Computed values

Q: What does r2SCAN+rVV10 give for L10 PtZn?
A: The net moment is 0.00 μB/atom.

Task: estimate the DFT (r2SCAN) result for trigonal Pa<sub>3</sub>Os<sub>2</sub>RhP<sub>3</sub> (protactinium osmium rhodium phosphide) [P3m1, #156].
Answer: net moment 0.00 μB/atom

Q: What does DFT (r2SCAN) give for cubic Ni-Ga compound Ni<sub>3</sub>Ga<sub>7</sub> [Im-3m, #229]?
A: The net moment is 0.00 μB/atom.

Task: estimate the DFT (r2SCAN) result for CeZrN2Se [P3m1].
Answer: net moment 0.00 μB/atom

Task: estimate the r2SCAN+U+rVV10 result for trigonal TiMoCl<sub>6</sub> (titanium molybdenum chloride) [P312, #149].
Answer: net moment 0.00 μB/atom

Task: estimate the r2SCAN+rVV10 result for orthorhombic CaTe<sub>2</sub>O<sub>5</sub> [Fmm2, #42].
Answer: net moment 0.00 μB/atom

Q: What does DFT (r2SCAN) give for K2Li3InO4 [P21/c]?
A: The net moment is 0.00 μB/atom.

Q: What does DFT (r2SCAN) give for hexagonal Na<sub>6</sub>MgSe<sub>4</sub> (sodium magnesium selenide) [P6<sub>3</sub>mc, #186]?
A: The net moment is 0.00 μB/atom.

Task: estimate the DFT (r2SCAN) result for hexagonal Y-Mn-Co compound Y<sub>2</sub>MnCo<sub>3</sub> [P6<sub>3</sub>/mmc, #194].
Answer: net moment 1.14 μB/atom

Q: What does DFT (r2SCAN) give for monoclinic Mg<sub>3</sub>B<sub>2</sub>N<sub>4</sub> [P2/c, #13]?
A: The net moment is 0.00 μB/atom.

Q: What does DFT (r2SCAN) give for tetragonal TaMoN (tantalum molybdenum nitride) [P4/nmm, #129]?
A: The net moment is 0.00 μB/atom.

Task: estimate the r2SCAN+U+rVV10 result for MnTiI5 [C2/m] (remark: the magnetic order is undecided).
Answer: net moment 0.86 μB/atom

Q: What does r2SCAN+rVV10 give for KSrBi [P4/nmm]?
A: The net moment is 0.00 μB/atom.

Q: What does DFT (r2SCAN) give for triclinic Li<sub>2</sub>LuAuCl<sub>6</sub> (lithium lutetium gold chloride) [P-1, #2]?
A: The net moment is 0.00 μB/atom.

Task: estimate the r2SCAN+rVV10 result for tetragonal LaTe<sub>5</sub> (lanthanum telluride) [P4/nmm, #129].
Answer: net moment 0.00 μB/atom

Task: estimate the DFT (PBE) result for NaCo4S4 (sodium cobalt sulfide) [I4/m, #87].
Answer: net moment 0.00 μB/atom

Q: What does DFT (PBE) give for orthorhombic SrPb<sub>2</sub>AcO<sub>6</sub> (strontium lead actinium oxide) [Imm2, #44]?
A: The net moment is 0.00 μB/atom.

Task: estimate the DFT (r2SCAN) result for monoclinic Sc<sub>4</sub>OsCl<sub>4</sub> (scandium osmium chloride) [C2/c, #15].
Answer: net moment 0.00 μB/atom

Task: estimate the DFT (r2SCAN) result for rhombohedral NaGeH<sub>3</sub> [R3m, #160].
Answer: net moment 0.00 μB/atom

Task: estimate the DFT (r2SCAN) result for hexagonal Ta<sub>3</sub>Os<sub>3</sub>Be<sub>2</sub>Si (tantalum osmium beryllium silicide) [P-62m, #189].
Answer: net moment 0.00 μB/atom

Task: estimate the DFT (PBE) result for LaIrBN [P4/nmm].
Answer: net moment 0.00 μB/atom

Task: estimate the r2SCAN+rVV10 result for K2La2Ti3O10 [I4/mmm].
Answer: net moment 0.00 μB/atom

Task: estimate the r2SCAN+rVV10 result for monoclinic Ba<sub>2</sub>Ge<sub>3</sub>Te [P2<sub>1</sub>/m, #11].
Answer: net moment 0.00 μB/atom

Task: estimate the r2SCAN+rVV10 result for rock salt YP [Fm-3m, #225].
Answer: net moment 0.00 μB/atom

Task: estimate the DFT (r2SCAN) result for C40 TaSi<sub>2</sub>.
Answer: net moment 0.00 μB/atom

Q: What does DFT (r2SCAN) give for hexagonal Cs-Cd-Tl compound CsCd<sub>5</sub>Tl<sub>4</sub> [P6mm, #183]?
A: The net moment is 0.00 μB/atom.

Task: estimate the r2SCAN+rVV10 result for hexagonal MgWP<sub>2</sub> (magnesium tungsten phosphide) [P-6m2, #187].
Answer: net moment 0.00 μB/atom

Task: estimate the r2SCAN+rVV10 result for defect chalcopyrite HgGa<sub>2</sub>S<sub>4</sub> [I-4, #82].
Answer: net moment 0.00 μB/atom

Q: What does r2SCAN+U give for monoclinic AgMnFeO<sub>4</sub> (silver manganese iron oxide) [P2/m, #10]?
A: The net moment is 0.00 μB/atom.

Q: What does revPBE give for rhombohedral Cr<sub>2</sub>Te<sub>3</sub> (chromium telluride) [R-3, #148]?
A: The net moment is 1.21 μB/atom.
As measured, Cr2Te3 (P-31c) has a net moment of 0.8 μB/atom (from magnetisation measurements).

Q: What does DFT (r2SCAN) give for orthorhombic Ra-Pt-Hg compound Ra<sub>2</sub>Pt<sub>2</sub>Hg [Immm, #71]?
A: The net moment is 0.00 μB/atom.

Task: estimate the r2SCAN+rVV10 result for BaAgSi [P-6m2].
Answer: net moment 0.00 μB/atom